Within r2SCAN+rVV10, vacancy-ordered double perovskite Cs2TeI6 is found to have a V/N of 44.3 Å^3/atom.
K2CaIBr3 [Cm] was studied in DFT (PBEsol), where its V/N equals 34.0 Å^3/atom.
Within r2SCAN meta-GGA, ReSi18N30H11 [P1] is found to have a V/N of 10.1 Å^3/atom.
Lu2SrO4 [Cmcm] was studied in r2SCAN meta-GGA, where its V/N equals 14.1 Å^3/atom.
Within r2SCAN meta-GGA, Rh6Ni8Ta [P-1] is found to have a V/N of 12.4 Å^3/atom.
Ga2Ba6O [P21/c] was studied in r2SCAN meta-GGA, where its V/N equals 38.7 Å^3/atom.
BiSbSe3 [R3m] (under 3 GPa pressure) was studied in rVV10, where its V/N equals 27.3 Å^3/atom.
Ta2SrBa3O9 [P63/m] ((0001) in-plane biaxial strain of +1.6%) was studied in r2SCAN meta-GGA, where its V/N equals 16.8 Å^3/atom. In the lab, unstrained Ta2SrBa3O9 (P63/m) shows a volume of 16.35 Å³/atom (diffraction).
Within DFT (PBEsol), SnZnCu2S4 [I-4] (-1.5% uniaxial strain parallel to [001]) is found to have a V/N of 19.3 Å^3/atom. Experimentally, unstrained SnZnCu2S4 (I-4) has a volume of 20.02 Å³/atom (293 K, diffraction).
orthorhombic NiGe [Pnma] was studied in DFT (PBEsol), where its V/N equals 13.1 Å^3/atom. In the lab, it shows a volume of 13.40 Å³/atom (diffraction).
cubic perovskite ZrBaO3 was studied in optB88-vdW, where its V/N equals 15.0 Å^3/atom. In the lab, ZrBaO3 (Pm-3m) shows a volume of 14.73 Å³/atom (diffraction).
Within r2SCAN+U+rVV10, MnPbLi2Br6 [R3] is found to have a V/N of 26.6 Å^3/atom.
Within DFT (PBEsol), AuRhRu2Ba2B4 [C222] is found to have a V/N of 17.4 Å^3/atom.
Within r2SCAN+U, NpPbNa2Br8 [P2/m] is found to have a V/N of 34.6 Å^3/atom.
Ru2Cs4OCl10 [Pbca] was studied in r2SCAN+rVV10, where its V/N equals 29.1 Å^3/atom. Measurements on Ru2Cs4OCl10 (Pbca) find a volume of 30.08 Å³/atom (293 K, diffraction).
Within r2SCAN meta-GGA, BiRbFr2H2F4 [I4/mmm] is found to have a V/N of 23.9 Å^3/atom.
Within HSE06 hybrid DFT, BiAl4InSb4 [Cm] is found to have a V/N of 30.9 Å^3/atom.
MgPd7Sb2 [I4/mmm] was studied in r2SCAN meta-GGA, where its V/N equals 17.6 Å^3/atom.
NbPtLaO6 [P-1] was studied in HSE06 hybrid DFT, where its V/N equals 12.6 Å^3/atom.
Within r2SCAN meta-GGA, hexagonal ReB2 [P63/mmc] is found to have a V/N of 9.1 Å^3/atom. As measured, ReB2 (P63/mmc) has a volume of 9.08 Å³/atom (diffraction).
Within r2SCAN+rVV10, C14H12N2O [P-1] is found to have a V/N of 9.6 Å^3/atom.
Zn3V4Ti2N3 [C2/c] was studied in r2SCAN meta-GGA, where its V/N equals 11.8 Å^3/atom.
In2Zr6N [P4/mmm] (-0.5% uniaxial strain parallel to [110]) was studied in DFT (PBEsol), where its V/N equals 19.5 Å^3/atom.
Within DFT (PBEsol), TaHf2Si2 [P4/mbm] is found to have a V/N of 16.8 Å^3/atom.
NaTi2Ge2NOF18 [P1] was studied in r2SCAN meta-GGA, where its V/N equals 13.2 Å^3/atom.
Within r2SCAN meta-GGA, Hf2Pd2Au [Cmcm] is found to have a V/N of 17.9 Å^3/atom.
Sr2BaAs6 [Cmmm] was studied in r2SCAN+rVV10, where its V/N equals 27.0 Å^3/atom.
Within r2SCAN+U, a random solid solution of GdNixFe1−xO3 (x = 0.5) [Pnma] is found to have a V/N of 11.2 Å^3/atom.
La4Mg [I4/mmm] was studied in r2SCAN meta-GGA, where its V/N equals 35.8 Å^3/atom.
Pt3Zr3Sb4 [I-43d] was studied in r2SCAN meta-GGA, where its V/N equals 21.1 Å^3/atom.
Within r2SCAN+rVV10, Ag4Cs3Cl9 [R-3m] is found to have a V/N of 26.9 Å^3/atom.
A random alloy of Sc0.375Y0.625VO4 [I41/amd] was studied in r2SCAN meta-GGA, where its V/N equals 12.7 Å^3/atom.